Computed values

Crystal & Symmetry & Case & Method & Remark & Highest zone-center phonon frequency [cm⁻¹] & experiment \\
\hline
Sc2ZrMg & Pmm2 & - & PET-OMat-S (machine-learned potential) & without LO-TO splitting & 236 & - \\
LaMoN3 & Pmc21 & - & DFT (PBEsol) & without LO-TO splitting & 913 & - \\
Bi2ZnCaBa & Cmc2_1 & - & DFT (PBEsol) & without LO-TO splitting & 214 & - \\
Cs2NaInCl6 & Fm-3m & - & PBEsol+D4 & without LO-TO splitting & 292 & highest zone-centre phonon 294.6 cm⁻¹ (single crystal, Raman spectroscopy) \\
Zr4Hf & Immm & (010) in-plane biaxial strain of -1% & DFT (r2SCAN) & without LO-TO splitting & 170 & - \\
Bi2OS2 & Ibam & +3% shear deformation between [100] and [001] & r2SCAN+D3(BJ) & without LO-TO splitting & 452 & - \\
scandium orthotantalate (ScTaO4) & C2/c & - & DFT (PBEsol) & without LO-TO splitting & 804 & - \\
Ni3CuFe & Imm2 & - & PET-OMat-S (machine-learned potential) & without LO-TO splitting & 266 & - \\
CaNi4Ga3 & R-3m & - & MACE-MPA-0 (machine-learned potential) & without LO-TO splitting & 270 & - \\
KBa5Hf5NbO18 & Pmmm & - & DFT (r2SCAN) & without LO-TO splitting & 825 & - \\
BiAs3Se6 & P2_1/m & - & r2SCAN+rVV10 & without LO-TO splitting & 257 & - \\
In4ZnAs4S & R3m & - & PET-OMAD-S (machine-learned potential) & without LO-TO splitting & 298 & - \\
In2GaP2Sb & Cm & - & SevenNet-l3i5 (machine-learned potential) & without LO-TO splitting & 327 & - \\
Al2STe2 & I4_1md & - & MACE-MPA-0 (machine-learned potential) & without LO-TO splitting & 433 & - \\
CdCs2S2 & Ibam & (010) in-plane biaxial strain of -1.6% & DFT (r2SCAN) & without LO-TO splitting & 274 & - \\
ZnY2Mg & Fm-3m & - & DFT (PBEsol) & without LO-TO splitting & 237 & - \\
SnZnAg2S2Se2 & Fmm2 & - & PET-OMat-S (machine-learned potential) & without LO-TO splitting & 292 & - \\
Sc3CdO & Pm-3m & - & DFT (r2SCAN) & without LO-TO splitting & 453 & - \\
cubic boron monoarsenide & F-43m & - & rVV10 & without LO-TO splitting & 669 & highest zone-centre phonon 697.7 cm⁻¹ (zinc blende, single crystal, Raman spectroscopy) \\
HgAg2GeS2Te2 & C2 & -4.5% [010] uniaxial strain & DFT (r2SCAN) & without LO-TO splitting & 358 & - \\
indium antimony telluride (In3SbTe2) & Immm & - & DFT (r2SCAN) & without LO-TO splitting & 126 & - \\
GaMnGd3S7 & P6_3 & - & DFT (r2SCAN) & without LO-TO splitting & 383 & - \\
ScYNa2S4 & P-3m1 & - & PET-OMat-S (machine-learned potential) & without LO-TO splitting & 341 & - \\
niobium subnitride (Nb2N) & R-3m & - & DFT (r2SCAN) & without LO-TO splitting & 533 & - \\
Er2SrO4 & Pnma & - & DFT (r2SCAN) & without LO-TO splitting & 625 & - \\
MgBa3N & Pm-3m & - & hybrid DFT (HSE06) & without LO-TO splitting & 132 & - \\
tetragonal tungsten bronze Ta5LaK2O15 & - & - & DFT (r2SCAN) & has imaginary modes; without LO-TO splitting & 951 & - \\
CsNa2Cl3 & P-3m1 & - & PBEsol0 & without LO-TO splitting & 217 & - \\
Mg3BO5H2F & P2_1/m & - & r2SCAN+rVV10 & without LO-TO splitting & 3838 & - \\
NbHfSi2C4 & P3m1 & - & PET-OMat-S (machine-learned potential) & without LO-TO splitting & 762 & - \\
Co4AgNb & F-43m & lattice fixed to that of NbAgCu4 & HSEsol & doubtful; without LO-TO splitting & 373 & - \\
NbIn3Te2 & I4/mmm & - & DFT (r2SCAN) & without LO-TO splitting & 235 & - \\